NbNaS2 (space group P-6m2)
functional: HSEsol
magnetic moment per atom: 0.00 μB/atom

BiAuLi2 (space group Cmcm)
functional: r2SCAN+rVV10
magnetic moment per atom: 0.00 μB/atom

Ba3SiN3 (space group P63/m)
functional: the learned potential PET-MAD, at its own relaxed structure and not DFT's
V0 (MLIP-relaxed structure): 24.05 Å^3/atom
MLIP formation energy (MLIP-relaxed structures): -0.988 eV/atom
ΔE_MLIP vs. competing phases (all phases MLIP-relaxed): 58 meV/atom

InRbO2 (space group R-3m), carriers: electrons
functional: PBEsol, with the gap widened to HSE06's
electronic dielectric constant with a scissor shift to the HSE06 band gap: 3.7
static dielectric constant with the band gap corrected to the HSE06 value: 11.1

rock-salt HfC (space group Fm-3m)
functional: DFT-PBEsol
density of electronic states g(E) within roughly 0.2 eV on either side of the Fermi level: 0.145 states/eV per atom
directionally averaged bare plasma frequency: 3.564 eV
ρ × λ (directional average): 26.77 10⁻¹⁶ Ω m²

potassium hydroxide (space group Cmc21)
functional: DFT-r2SCAN
1/ε∞ − 1/ε_0 entering the cooling rate: 0.2932

Y(NH2)3 (space group P21/c)
functional: DFT-HSE06
calculated energy band gap: 4.07 eV

thortveitite-type cadmium pyroarsenate
functional: G0W0 from r2SCAN (with r2SCAN's spin-orbit coupling added)
calculated Eg^dir (G0W0+SOC): 4.94 eV
smallest vertical gap minus band gap by single-shot GW including spin-orbit effects: 0.51 eV

TlHS (space group Cmc21)
functional: HSE06+D3
magnetic moment per atom: 0.00 μB/atom

SnGeF4 (space group C2221)
functional: r2SCAN+rVV10
density: 4.50 g/cm³
ΔE vs. competing phases: 54 meV/atom
cohesive energy: 4.16 eV/atom

Pt6ZnGa8Ge3 (space group P-4m2)
functional: r2SCAN, for the best-conducting or the mean polarisation
remark: above a zero of ε1 at 6.03 eV that is too damped to count
energy of the first plasmon for the polarisation of highest conductivity or averaged over polarisations: 17.14 eV

Cu3Au2Co (space group P2/m), under biaxial strain of +1% in the (001) plane
functional: DFT-PBE
lattice parameter along the a axis: 4.658 angstrom
cell length b: 2.753 angstrom
unit-cell parameter c: 6.693 angstrom
density: 12.63 g/cm³
mean nearest-neighbour distance: 2.616 angstrom
smallest first-neighbour distance of copper: 2.577 angstrom

Ti5ZrTe2 (space group P-4m2)
functional: DFT-PBE
density: 6.62 g/cm³
ΔE vs. competing phases: 112 meV/atom
cohesive energy: 4.99 eV/atom
total density of states (TDOS) at EF: 1.50 per eV per atom

Fe4TiCaP4 (space group P4/mmm)
functional: r2SCAN+rVV10
magnetic moment per atom: 0.00 μB/atom

GeSiC2 (space group P-4m2), uniaxially strained by +1% along [001], zero transverse strain
functional: HSE06@PBE
calculated minimum direct energy gap: 2.677 eV

OsN2Br2 (space group Immm)
functional: rev-vdW-DF2
mean atomic volume: 20.7 Å^3/atom

CdZrB2O6 (space group R-3)
functional: DFT-r2SCAN
max(⟨me*⟩, ⟨mh*⟩): 1.32 m_0
heavier-to-lighter carrier mean effective mass ratio: 1.52

Ir2LuSi2 (space group P4/nmm)
functional: DFT-r2SCAN
density: 12.61 g/cm³
ΔE vs. competing phases: 30 meV/atom
cohesive energy: 6.67 eV/atom
total density of states (TDOS) at EF: 0.41 per eV per atom

SnGa3Ca3Ge2H3 (space group R3)
functional: DFT-PBEsol
remark: doubtful
mean electronic dielectric constant ε∞: 17.65
isotropically averaged refractive index n(λ → ∞): 4.201

AlLaSi (space group P-6m2)
functional: DFT-r2SCAN
remark: doubtful
density of electronic states g(E) within roughly 0.2 eV on either side of the Fermi level: 0.228 states/eV per atom
c-axis unscreened plasma energy: 2.258 eV
lab value: AlLaSi (I41md): plasma energy = 1.49 eV (single crystal, 295 K, infrared reflectivity)

Ta2BaRb2O7 (space group I4/mmm)
functional: DFT-r2SCAN
mean atomic volume: 15.4 Å^3/atom

VHfC (space group P4/nmm)
functional: DFT-r2SCAN
density: 10.03 g/cm³
cohesive energy: 6.91 eV/atom
total density of states (TDOS) at EF: 0.39 per eV per atom

BaSb (space group P63/mmc)
functional: r2SCAN+rVV10
density: 5.11 g/cm³
cohesive energy: 3.69 eV/atom
total density of states (TDOS) at EF: 0.249 per eV per atom

BiSnSbTe4 (space group R3m)
functional: DFT (LDA)
calculated occupied-unoccupied gap: 0.128 eV

Rb2K4O3 (space group Immm)
functional: DFT-r2SCAN
magnetic moment per atom: 0.00 μB/atom

c-silicon
functional: DFT-PBEsol
density: 2.323 g/cm³
mean nearest-neighbour distance: 2.354 angstrom
lattice parameter along the a axis: 5.436 angstrom
average nearest-neighbor distance at the 4-coordinate Si site: 2.354 angstrom
lab value: density = 2.3 g/cm³ (298 K, rounded value), a = 5.43 Å (face-centred cubic)

Al2ScN3 (space group P3m1), +1% [0001] uniaxial strain
functional: DFT-PBEsol
CBM effective mass: 1.12 m_0

NaCsTe (space group P4/nmm)
functional: r2SCAN+rVV10
density: 3.97 g/cm³
ΔE vs. competing phases: -51 meV/atom
cohesive energy: 2.71 eV/atom

Al2Pt2La (space group I4/mmm)
functional: DFT-PBEsol
density: 10.03 g/cm³
total density of states (TDOS) at EF: 0.65 per eV per atom

MnBr3 (space group R3)
functional: DFT-HSE06
calculated energy band gap: 0.76 eV

zinc-blende beryllium sulfide, -0.5% [110] uniaxial strain
functional: DFT-PBEsol
longitudinal wave speed cL in a polycrystal: 8.803 km/s
polycrystalline shear wave velocity: 5.244 km/s
Debye characteristic temperature from elastic data: 715.4 K

w-boron nitride (space group P63mc), under biaxial strain of -3.6% in the (10-10) plane
functional: PBEsol on HSE06 bands + spin-orbit coupling
mean mobility of electrons over crystal directions at 300 K: 4950 cm²/(V s)
electron mobility at 300 K averaged over directions in the strained plane: 5679 cm²/(V s)
electron mobility μ⊥ (perpendicular to the strained plane, T = 300 K): 3494 cm²/(V s)
300 K hole mobility μp, avg. over crystal directions: 1232 cm²/(V s)
hole mobility at 300 K averaged over directions in the strained plane: 1554 cm²/(V s)
component of the hole mobility tensor normal to the strained plane at 300 K: 587.6 cm²/(V s)
lab value: BN (zincblende, F-43m): electron mobility = 200 cm²/(V s) (n-type, highest achieved, donor density 6e16 cm-3); unstrained BN (cubic, F-43m): hole mobility = 500 cm²/(V s) (300 K)